Simulation summary

| formula | space group | system | functional | remark | top optical phonon [cm-1] | experiment |
|---|---|---|---|---|---|---|
| MgSc2O | R-3m | - | MACE-MPA-0 (machine-learned potential) | without LO-TO splitting | 355 | - |
| In2SnAs | P6_3/mmc | - | GGA-PBEsol | without LO-TO splitting | 136 | - |
| Ca2ZnSbP | P2_1/m | - | r2SCAN+rVV10 | without LO-TO splitting | 382 | - |
| LuNi4Au | F-43m | - | r²SCAN | without LO-TO splitting | 330 | - |
| germanium diselenide | R-3m | - | r2SCAN+rVV10 | doubtful: it relaxed to a cell whose proportions differ from the given one's by over 8%; without LO-TO splitting | 291 | - |
| LaRu2Al2B | P4/mmm | - | r²SCAN | without LO-TO splitting | 545 | - |
| B8 aluminum arsenide | - | +2.4% biaxial strain in the (0001) plane, other dimensions held | GGA-PBEsol | without LO-TO splitting | 383 | unstrained AlAs (zinc blende, F-43m): highest zone-centre phonon = 363 cm⁻¹ (Raman) |
| C15 HfNi2 | Fd-3m | - | r²SCAN | without LO-TO splitting | 354 | - |